DFT results

r2SCAN predicts that hexagonal Co3Ni in P6_3/mmc has a high-frequency edge of the phonon DOS of 311 1/cm, a first moment of the normalized phonon density of states of 216 1/cm, a Debye temp. (from avg. phonon frequency) of 415 K, a widest phononic band gap of 0 1/cm, a zero-point vibrational energy of 40.2 meV/atom and a mass-specific isochoric heat capacity at 298 K of 0.385 kJ/(kg K).

r2SCAN+rVV10 gives C8H22MnSi2 in P-1 an energy separation to the next valence band of the same spin of 0.17 eV.

r2SCAN gives tetragonal NaPdH2 in P4/mmm an intensity reflection coefficient at 450 nm of 37 %, an intensity reflection coefficient at 550 nm of 61 %, an intensity reflection coefficient at 633 nm of 50 % and an intensity reflection coefficient at 650 nm of 50 %.

r2SCAN predicts that LaPO4 in P21/c has an elastic shear modulus of 53.5 GPa, a Young's modulus E of 139 GPa, a ν of 0.30, a ρ of 5.03 g cm⁻³, a bulk modulus of 113 GPa and a universal anisotropic index of 0.58. As measured, it has a shear modulus of 58 GPa (polycrystal), a Young's modulus of 133 GPa (polycrystal), a Poisson's ratio of 0.28 (monazite), a density of 5.08 g/cm³ (monazite, calculated from cell) and a bulk modulus of 125 GPa (single crystal, high-pressure single-crystal X-ray diffraction).

r2SCAN gives Pd3RhTe2 in Ibam a bare plasma frequency ω_pl of 3.83 eV, an rms electron group velocity at E_F of 3.94 ×10⁵ m/s, an interconnect figure of merit ρλ of 14.5 ×10⁻¹⁶ Ω m², a minimum unscreened plasma frequency of 3.18 eV, a ħω_p (max) of 4.30 eV and a best-axis ρλ of 12.1 ×10⁻¹⁶ Ω m².

AM05 gives In3Al2PSb4 in C2 (+3% biaxial strain in the (001) plane) (remark: doubtful: the gap is so narrow that the bands may be crossed or inverted) a calculated E_g of 0.07 eV.

PBEsol predicts that PbCdSn2S4 in C2/m has a frequency of the lowest Γ-point optical mode (negative values denote imaginary frequencies) of 55.25 1/cm.

HSE06 predicts that TiPt5 in Cmmm (remark: without LO-TO splitting) has a highest Γ-point phonon frequency of 224 1/cm.

r2SCAN predicts that tetragonal AcIrBeN in P4/nmm has a resistivity–mean free path product along the worst axis of 293 ×10⁻¹⁶ Ω m².

r2SCAN gives rhombohedral Ca3Lu4O9 in R3 a high-frequency edge of the phonon DOS of 672 1/cm, a highest LO phonon frequency at Γ of 672 1/cm, a first moment of the normalized phonon density of states of 293 1/cm, a Debye temp. (from avg. phonon frequency) of 562 K, a widest phononic band gap of 32 1/cm and a zero-point vibrational energy of 54.5 meV/atom.

r2SCAN gives monoclinic VMn2 in C2/m (remark: doubtful) a frequency of the lowest Γ-point optical mode (negative values denote imaginary frequencies) of 114.9 1/cm.

r2SCAN+rVV10 predicts that monoclinic TiF4 in C2/c (temp. 300 K) has a lattice contribution to the thermal conductivity parallel to a of 1.4 W/m-K, a LTC along the b-axis of 1.1 W/m-K and a c-axis lattice thermal conductivity of 2.5 W/m-K.

HSE06 predicts that trigonal InGa5AsSb5 in P3m1 (-1.2% [0001] uniaxial strain) has a calculated E_g of 0.60 eV.

r2SCAN gives triclinic CaC2 (001) in P-1 a surface energy of 0.75 J m-2.

r2SCAN predicts that Tb5Ni2In4 in Pbam has a heat of formation of -0.62 eV atom⁻¹.

r2SCAN with spin–orbit coupling gives tetragonal Ba3BN3 in P4/mmm (remark: The undoped crystal's own electrons and holes change the coefficient by 10 μV/K or more up to 10¹⁸ per cm³ at 600 K and up to 10¹⁹ at 900 K, and the second set's often at heavier doping and lower temperature too. Those values hang on the gap, and on giving electrons and holes the same relaxation time. r2SCAN usually makes a gap too narrow. HSE06 gives these bands a gap of 1.31 eV) an a-axis Seebeck coefficient α_a (undoped, T = 600 K) of -216 μV/K, an a-axis Seebeck coefficient α_a (undoped, T = 900 K) of -168 μV/K and an intrinsic c-axis thermopower at 600 K of -528 μV/K.

r2SCAN predicts that tetragonal Co2WAl in P4/mmm has an intensity reflection coefficient at 450 nm of 48 %, an intensity reflection coefficient at 550 nm of 50 %, an intensity reflection coefficient at 633 nm of 54 % and an intensity reflection coefficient at 650 nm of 53 %.

r2SCAN with HSE06 band edges gives arsenic incorporated on the silicon sublattice (AsSi) in tetragonal SiS2 in I-42d a zero-phonon line energy E_ZPL for capture of a hole by the defect with charge -1 of 2.25 eV, a Franck–Condon shift for hole capture at charge -1 of 0.58 eV, an average phonon energy for hole capture in charge state -1 of 36 meV, a lower bound to the Huang-Rhys S factor for hole capture at a centre in charge state -1 of 16.2, a classical energy barrier for hole capture by multiphonon emission at charge -1 of 1.19 eV and an emission peak energy for radiative hole capture in charge state -1 of 1.67 eV.

r2SCAN+rVV10 with HSE06 band edges predicts that iron incorporated on the silicon sublattice (FeSi) in orthorhombic SiSeS in Cmmm (under the most favorable growth conditions for the defect) (remark: further charges may be stable) has a defect formation energy ΔH_D,q (q = +2, E_F = E_V) of 1.75 eV, a defect formation energy ΔH_D,q (q = +1, E_F = E_V) of 1.21 eV, a defect formation energy ΔH_D,q (q = 0, E_F = E_V) of 1.30 eV, a defect formation energy ΔH_D,q (q = -1, E_F = E_V) of 2.37 eV and a defect formation energy ΔH_D,q (q = -2, E_F = E_V) of 5.34 eV.

r2SCAN gives AgCuTiS3 in P21/m a m_h* along b of 0.36 m₀, a hole effective mass at 14° from the a axis of 1.7 m₀ and a valence-band hole effective mass at an angle of 14° to the reciprocal axis c* of 1.8 m₀.

r2SCAN+rVV10 predicts that the fcc Al(100)/trigonal Pd3P2S8(0001) interface has a shortest film–substrate distance of 2.44 Å and a dipole-induced potential shift at the interface of -0.584 eV.

r2SCAN predicts that monoclinic TiTaCr in C2/m (nonmagnetic calculation) has a heat of formation of 0.10 eV atom⁻¹.

PET-OMat-S (machine-learned potential) predicts that tetragonal ScPt3Ge in P4mm has a V/N of 18.7 Å³ per atom.

r2SCAN+rVV10 predicts that triclinic RbOsHBr6 in P1 has a net magnetization of 0.00 Bohr magnetons per atom.